[r2SCAN+rVV10] monoclinic K₂PbPuSe₄ (P2/m, monoclinic): E_above_hull = 0.0 meV atom⁻¹, cohesive energy per atom = 3.82 eV per atom, mass density = 5.79 g/cm3, energy of formation including the spin-orbit interaction = -1.359 eV per atom
[r2SCAN] orthorhombic Ba₂U₂O₇ (Imma, orthorhombic) (remark: the magnetic order is undecided): maximum on-site magnetic moment = 0.89 Bohr magnetons, magnetization = 0.00 T, ferromagnetic stabilization energy relative to the lowest competing magnetic order = -3 meV per magnetic atom
[r2SCAN+rVV10] orthorhombic Ge₂SSe (Pmn2₁, orthorhombic), ε_biax = -0.8% in the (010) plane: calculated smallest direct gap = 1.130 eV [experimental value: unstrained Ge2SSe (alloy, Pnma): smallest direct gap = 1.38 eV (polarised absorption and photoreflectance)]
[r2SCAN] orthorhombic In₇N₃As₃Sb (Imm2, orthorhombic), under uniaxial strain of -0.8% in the [001] direction: minimum optical phonon frequency ω_min at the Γ point (imaginary modes negative) = 27.26 cm⁻¹
[HSE06] ZrO₂ glass, Ir_Zr defect, mean of the individual site values (remark: this method missed its lab check; a learned potential made the glass): vertical defect level above Ev, charge state +1 to 0 = 3.04 eV, vertical charge transition level below the CBM, charge +1 to 0 = 2.17 eV, vertical defect level above Ev, charge state 0 to +1 = 0.85 eV, vertical charge transition level below the CBM, charge 0 to +1 = 4.36 eV, vertical defect level above Ev, charge state 0 to -1 = 3.49 eV, vertical charge transition level below the CBM, charge 0 to -1 = 1.72 eV
[r2SCAN] monoclinic Ba₂Cu₂P₂Te₂O₁₃ (C2/c, monoclinic) (remark: without LO-TO splitting): highest Γ-point phonon frequency = 1112 cm⁻¹
[r2SCAN] monoclinic MgZn₂O₃ (Cc, monoclinic): mean Bader effective charge QB of Mg = 1.73 e, mean Bader effective charge QB of Zn = 1.26 e, mean Bader effective charge QB of O = -1.42 e
[RPBE against the same mixture relaxed again] cubic La₄CuSb₄ (P4̄3m, cubic), compare: mixture: energy above the competing-phase mixture (RPBE) = 30 meV atom⁻¹
[r2SCAN+rVV10] Fm-3m Xe(100) on P4/mmm K2PtCl4(001): work of separation (WoS) = 0.114 J m⁻², closest atomic contact across the interface = 3.60 Å, interfacial dipole energy = 0.261 eV
[r2SCAN] monoclinic YAl₃N₄ (Cm, monoclinic), T/K = 600: median speed of heat-carrying phonons along the lowest-κ direction = 2.6 km/s, median lifetime of phonons carrying heat along the worst-conducting direction = 6.4 ps
[r2SCAN] orthorhombic Y₄C₂Te (Cmcm, orthorhombic): density of states at the Fermi level = 0.35 per eV per atom
[r2SCAN+rVV10] PbTi₃O₇(101) [P2₁/m] on a RbYS₂(112̄0) [R3̄m] substrate: work of separation (WoS) = 0.829 J m⁻², closest atomic contact across the interface = 2.24 Å, interfacial dipole energy = 0.670 eV
[r2SCAN with HSE06 band edges] bixbyite In2O3 (Ia-3), Bi on In's site, site 24d at 0.28 0 0.25 (remark: further charges may be stable): zero-phonon line energy E_ZPL for capture of a hole by the defect with charge +1 = 1.54 eV, lattice relaxation energy for hole capture by the +1 charge state = 0.77 eV, avg. phonon energy (h⁺ capture at q = +1) = 59 meV, lower bound on the Huang–Rhys factor S for hole capture in charge state +1 = 13.2, classical barrier height Eb for nonradiative h⁺ capture at q = +1 = 0.19 eV, peak emission energy Eem for hole capture at charge +1 (if radiative) = 0.77 eV
[r2SCAN] tetragonal MgZr₂Rh₃ (P4/mmm, tetragonal): ρλ along the worst axis = 32.7 ×10⁻¹⁶ Ω m²
[r2SCAN] Ca2Ir5B4 (Fmmm), (111) surface, ending in Ir over Ca: vacuum work function = 4.05 eV
[HSEsol] tetragonal LaYIr₂P₂O₂ (P4mm, tetragonal), Se_P defect (site 1 of 2), site fraction 1/8: density of states N(E) averaged over approximately EF ± 0.4 eV = 0.147 states/eV per atom
[r2SCAN] trigonal Sc₉Cd₃O₂ (P3̄m1, trigonal): E_form = -1.10 eV per atom
[r2SCAN] YZrAg (Cmcm): width of the hyperbolic region = 0.00 eV, ⟨ε2^inter⟩ (800–2500 nm) = 37
[r2SCAN] tetragonal Ba₂Mg₄AlGe₃ (P4̄m2, tetragonal): ε′(633 nm) = 9.0, imaginary permittivity ε″ at 633 nm = 12
[r2SCAN] orthorhombic Cs₂PbO₃ (Cmcm, orthorhombic): shear elastic modulus = 13 GPa, modulus of elasticity in tension = 34 GPa
[r2SCAN] La2Ge2VN5 (P-421m): E_form = -0.98 eV per atom
[r2SCAN] cubic TiSb (titanium monoantimonide) (P2₁3, cubic): B0 = 111 GPa
[r2SCAN+rVV10 with HSE06 band edges] trigonal BaMg₅Bi₄ (P3̄m1, trigonal), Biᵢ defect, optimal growth conditions for forming the defect: formation energy (charge +1, Fermi level at VBM) = 1.50 eV, formation energy (charge -1, Fermi level at VBM) = 2.60 eV
[r2SCAN+U shifted to the HSE06 gap] Mn5O8 (C2/m): calculated blueshift of the absorption onset from the bandgap = 0.76 eV, lowest photon energy with direct absorption coefficient α_dir ≥ 10 μm⁻¹ = 3.57 eV, α at 589 nm (direct transitions only) = 0.00 per μm, ideal solar cell efficiency for a 0.5 μm thick absorber with direct absorption only = 2.7 %